Computed values

TiW₃C₂Si₂ [#156] was studied in MS0, where its DOS near E_F (about ±0.2 eV) equals 0.427 states/eV per atom.
Tl2SrO4 [Pnma] was studied in r2SCAN, where its averaged Tl self-IFC equals 200 N/m, its averaged Sr self-IFC equals 111 N/m and its averaged O self-IFC equals 118 N/m.
Within r2SCAN, Au₂CuBa₃ [#62] is found to have a (ρλ)_max (worst transport axis) of 54.5 ×10⁻¹⁶ Ω m².
Sn₃Au₈Sr₃ [#58] was studied in r2SCAN, where its unscreened free-carrier plasma energy ħω_p equals 3.06 eV, its smallest eigenvalue of the unscreened plasma frequency tensor equals 2.07 eV, its energy of the lowest plasmon mode equals 11.29 eV, its plasmonic FOM (−Re ε/Im ε) at 633 nm equals 0.34, its solar absorptance of an opaque sample equals 38 % and its visible transmittance T_vis at a film thickness of 10 nm equals 26 %.
Within HSE06 + SOC, conduction electrons in Li₃TeO₄H [#11] is found to have a Seebeck coefficient S at room temperature and doping concentration 1e+18 cm⁻³ of -658 μV/K, a Seebeck coefficient S at room temperature and doping concentration 1e+19 cm⁻³ of -460 μV/K, a Seebeck coefficient S at room temperature and doping concentration 1e+20 cm⁻³ of -265 μV/K and a Seebeck coefficient S at room temperature and doping concentration 1e+21 cm⁻³ of -92 μV/K.
Within r²SCAN+DMFT at 600 K with a fixed double counting, paramagnetic, Mn₂V₄C₅ [#12] (double counting: fixed, bands: r2scan, kelvin: 600) is found to have a DMFT bandgap E_g in the PM phase of 0.0 eV and a largest DMFT instantaneous on-site magnetic moment (z component) of 2.28 Bohr magnetons.
NiAl(110) on TiSi2(111) (C54 structure) was studied in r²SCAN+rVV10 (remark: this method failed its lab check), where its work of interfacial separation per unit area equals 2.60 J/m2, its W_ad (capped at 2γ_metal) equals 2.60 J/m2 and its contact angle θ equals 73 deg.
C₂₁H₁₅NS [#2] was studied in r²SCAN+rVV10, where its principal component of the electric field gradient at the nitrogen site equals -7.19 ×10²¹ V/m², its EFG asymmetry parameter η at the N site equals 0.39, its magnitude of the N quadrupole coupling constant equals 3.55 MHz, its highest zero-field quadrupole resonance frequency of the N nuclei equals 3.01 MHz, its principal component of the electric field gradient at the sulfur site equals 17.6 ×10²¹ V/m² and its EFG asymmetry parameter η at the S site equals 0.91.
Within r²SCAN+rVV10, NaPb2NpTe4 [P2/m] is found to have an electron DOS effective mass of 9.2 m₀, an effective density of states at the conduction band edge at room temperature of 7e+20 cm⁻³, a CB1–CB2 separation within the CBM spin channel of 0.02 eV, an effective hole mass of 0.59 m₀, a hole DOS effective mass of 0.96 m₀ and a valence band effective density of states N_v at room temperature of 2.4e+19 cm⁻³.
Within HSE06, Ca3Al [Pm-3m] is found to have a computed band gap E_g of 0.0 eV.
Ga₂InPd [#63] was studied in r2SCAN, where its shortest Pd–In distance equals 2.63 Å and its shortest Pd–Ga distance equals 2.66 Å.
Within r²SCAN + SOC, positive charge carriers (holes) in AlScBi₂O₆ [#14] is found to have a maximum S²σ/τ at room temperature of 11 ×10¹⁰ W/(m K² s), a maximum S²σ/τ at 600 K of 27 ×10¹⁰ W/(m K² s) and a maximum S²σ/τ at 900 K of 39 ×10¹⁰ W/(m K² s).
C18H14Br4N2O6 [P-1] was studied in r²SCAN+rVV10, where its convex hull distance ΔE_hull equals 252 meV/atom, its atomization energy per atom equals 4.93 eV per atom and its density equals 2.27 g/cc.
Within r2SCAN, a neutral Zn vacancy (site 1 of 5) in Ca2Zn7Ga [P-4m2] (30-atom cell) is found to have a mean radial shift ⟨Δr⟩ of the defect's first neighbours (negative if inward) of -0.263 Å and a max. displacement of host atoms of 0.297 Å.
Al₂Y₃Ge₄ [#12] was studied in r2SCAN, where its principal component of the electric field gradient at the aluminum site equals 1.12 ×10²¹ V/m², its EFG asymmetry parameter η at the Al site equals 0.57, its magnitude of the Al quadrupole coupling constant equals 3.97 MHz and its highest zero-field quadrupole resonance frequency of the Al nuclei equals 1.13 MHz.
Within HSE06 + SOC, AlP₀.₂₅As₀.₇₅/Cd₀.₈₁₂₅Zn₀.₁₈₇₅S on GaAs(110) is found to have a valence band lineup (AlP0.25As0.75 measured from Cd0.8125Zn0.1875S) of 0.907 eV, a computed band gap E_g of AlP0.25As0.75 of 1.98 eV and a computed band gap E_g of Cd0.8125Zn0.1875S of 2.23 eV.
Within r2SCAN, Mn₁₀HfSi₂ [#63] is found to have an average volume of hafnium atoms by Bader partitioning of 15.2 Å³, an average volume of manganese atoms by Bader partitioning of 13.3 Å³ and an average volume of silicon atoms by Bader partitioning of 15.7 Å³.
Within r²SCAN+rVV10, R-3 BaSnF6(01-12) on I-42d SiO2(001), fit 2 is found to have a shortest interatomic distance across the interface of 1.64 Å and a dipole-induced potential shift at the interface of -2.13 eV.
defect chalcopyrite CdGa2S4 [I-4] was studied in HSE06, where its computed band gap E_g equals 3.3 eV. Measurements on CdGa2S4 (I-4) find a band gap of 3.44 eV.
Ba₂N₂Te [#12] was studied in r2SCAN, where its lowest optical-branch frequency at the BZ center (negative for an imaginary mode) equals 70.45 cm-1.
Nb5Hg2Te2 [I4/mmm] was studied in r²SCAN+rVV10, where its density equals 9.29 g/cc, its atomization energy per atom equals 4.70 eV per atom and its DOS at the Fermi level equals 0.721 per eV per atom.
Conduction electrons in GaYI [#164] was studied in HSE06 + SOC, where its Seebeck coefficient S at T = 600 K and doping concentration 1e+18 cm⁻³ equals -78 μV/K, its Seebeck coefficient S at T = 600 K and doping concentration 1e+19 cm⁻³ equals -79 μV/K, its Seebeck coefficient S at T = 600 K and doping concentration 1e+20 cm⁻³ equals -81 μV/K and its Seebeck coefficient S at T = 600 K and doping concentration 1e+21 cm⁻³ equals -51 μV/K.
Within r2SCAN, AcNaS₂ [#166] (temperature: 300) is found to have a highest principal lattice thermal conductivity (LTC) at room temperature from an r2SCAN phonon BTE calculation of 2.48 W/m-K, a Tr(κ_L)/3 of the isotopically pure material at room temperature (BTE, r2SCAN functional) of 2.04 W/m-K, a r2SCAN four-phonon scattering fraction for heat-carrying modes at room temperature of 13.6 %, a cutoff MFP giving half of the total lattice thermal conductivity at room temperature by the BTE with the r2SCAN meta-GGA of 16.6 nm, a r2SCAN phonon thermal conductivity in the a direction at room temperature from Boltzmann transport theory of 2.48 W/m-K and a lattice contribution to the thermal conductivity along b at room temperature (Boltzmann transport, r2SCAN meta-GGA) of 2.48 W/m-K.
Within DD-RSH-CAM, the Zr_Y defect in Y₂CaS₄ [#62] (crystallographic site 4c, frac. coords. [0.35, 0.25, 0.3]) (remark: further charges may be stable) is found to have an E(+/0) - E_VBM of 2.62 eV and an E_CBM - E(+/0) of 0.36 eV.
TiRh2Zn [Fm-3m] was studied in rev-vdW-DF2, where its DOS near E_F (about ±0.2 eV) equals 0.171 states/eV per atom and its average electron speed at the Fermi level equals 4.340 10⁵ m/s.
Within PBEsol, ordered Cd₀.₆Zn₀.₄Se₀.₂Te₀.₁S₀.₇ [#6] is found to have a density of 5.012 g/cc, an average nearest-neighbor distance of 2.440 Å, a unit cell dimension a of 7.008 Å, a unit cell dimension b of 4.061 Å, a c lattice constant of 16.98 Å and an angle between the a and c axes of the conventional cell of 97.74 deg.
yttrium oxide [#167] was studied in HSE06, where its computed band gap E_g equals 6.0 eV. As measured, Y2O3 (bixbyite, Ia-3) has a band gap of 5.5 eV.
Sr2Ni4SbAs3 [P-4m2] was studied in HSE06, where its computed band gap E_g equals 0.0 eV.
Within PBEsol, GaZnV [#194] is found to have a ΔH_f of -0.1 eV per atom.
Within r2SCAN, copper(I) tetracyanoborate [#215] ((001) in-plane biaxial strain of -1.6%) is found to have a strain energy E_s of 0.607 meV/atom and a mean in-plane stress σ_∥ (positive = tensile) of -0.383 GPa.
Ag4Zn2Al5 [C2/m] was studied in r2SCAN, where its average volume of silver atoms by Bader partitioning equals 22.1 Å³, its average volume of zinc atoms by Bader partitioning equals 15.5 Å³ and its average volume of aluminum atoms by Bader partitioning equals 12.4 Å³.
W₂Si [#140] (face: (1 1 0)) was studied in a learned potential, on slabs that it relaxed and DFT didn't, where its Wulff-averaged surface energy from slabs optimized by a machine learning interatomic potential without DFT relaxation equals 3.01 J/m2, its fractional contribution of the dominant facet family to the Wulff surface area, using MLFF-relaxed rather than DFT-relaxed slabs equals 61.6 %, its flatness of the Wulff polyhedron based on surface slabs relaxed only with a machine-learned force field equals 1.06, its elongation of the Wulff polyhedron based on surface slabs relaxed by a machine-learned force field instead of DFT equals 1, its Wulff shape sphericity (MLIP-relaxed slabs, no DFT relaxation) equals 0.96 and its relative area of the {110} form in the equilibrium morphology (slabs optimised with a machine-learning force field, not by DFT) equals 1 %.